When YMg<sub>3</sub>Ag (No. 11) is calculated with DFT-r2SCAN, the principal component of the electric field gradient at the yttrium site is -3.12 ×10²¹ V/m², the η<sub>Q</sub>(Y) is 0.83, the principal component of the electric field gradient at the silver site is -4.59 ×10²¹ V/m² and the η<sub>Q</sub>(Ag) is 0.44.

When ZnIn<sub>2</sub>Ga<sub>2</sub> (No. 127) is calculated with DFT-r2SCAN, the atomic volume is 21.4 Å3/atom.

We ran r2SCAN+rVV10 on MgHg<sub>2</sub>Te<sub>3</sub>(010) (No. 9) (top layer MgHgTe<sub>2</sub>, then Hg<sub>2</sub>Te<sub>2</sub>, from the bulk band edges) and found that its surface EA is 4.65 eV.

When HfS<sub>2</sub>Cl<sub>2</sub> (No. 2) is calculated with HSE06+D3, the calculated band-gap energy is 2.67 eV.

We ran DFT-r2SCAN on beta-TaON (temperature: 300 K) and found that its phononic part of the thermal conductivity is 24 W/mK, its lattice thermal conductivity without isotope scattering is 24 W/mK, its κ<sub>ph</sub> with boundary scattering for 100 nm grains is 14 W/mK, its lattice thermal diffusivity α<sub>L</sub> is 8.9 mm²/s, its isochoric volumetric heat capacity is 2.75 MJ/(m³ K) and its heat-capacity-weighted anharmonic phonon linewidth as a percentage of frequency is 0.87.

We ran DFT-r2SCAN on Ca<sub>2</sub>RhPdN (No. 123) and found that its principal component of the electric field gradient at the nitrogen site is -3.49 ×10²¹ V/m², its η<sub>Q</sub>(N) is 0.00, its magnitude of C<sub>Q</sub>(N) is 1.73 MHz and its highest N NQR frequency is 1.29 MHz.

When Sc<sub>2</sub>Mg<sub>5</sub>Zn (No. 38) is calculated with DFT-r2SCAN, the ε<sub>2</sub> at 3 eV excluding the intraband (Drude) term is 11 and the ε<sub>2</sub> at 5 eV excluding the intraband (Drude) term is 5.0.

When the (100) surface of antiperovskite Mn3CuN (Pm-3m) (ending in Mn2N over MnCu) is calculated with DFT-r2SCAN, the workfunction is 3.79 eV.

When CaTiMo(PO<sub>4</sub>)<sub>3</sub> (No. 161) is calculated with r2SCAN+U, the principal component of the electric field gradient at the phosphorus site is 2.00 ×10²¹ V/m² and the η<sub>Q</sub>(P) is 0.87.

We ran a hybrid's calculation of manganese's light (HSE06 ΔSCF on r2SCAN+U's structure, scaled to measurement) on ZnSO<sub>4</sub> (No. 216) and found that its E<sub>em</sub>(Mn²⁺) is 2.586 eV.

When melilite-type Er<sub>2</sub>Be<sub>2</sub>GeO<sub>7</sub> is calculated with DFT-r2SCAN, the m<sub>e</sub>* (DOS) is 0.48 m_0, the 300 K effective density of conduction-band states N<sub>C</sub> is 8.3e+18 cm^-3 and the energy separation between the two lowest conduction bands is 1.04 eV.

When La<sub>12</sub>Pd<sub>5</sub>In (No. 71) is calculated with DFT-r2SCAN, the mean Bader basin volume V<sub>Bader</sub> of La is 30.0 Å^3, the mean Bader basin volume V<sub>Bader</sub> of Pd is 30.0 Å^3 and the mean Bader basin volume V<sub>Bader</sub> of In is 47.0 Å^3.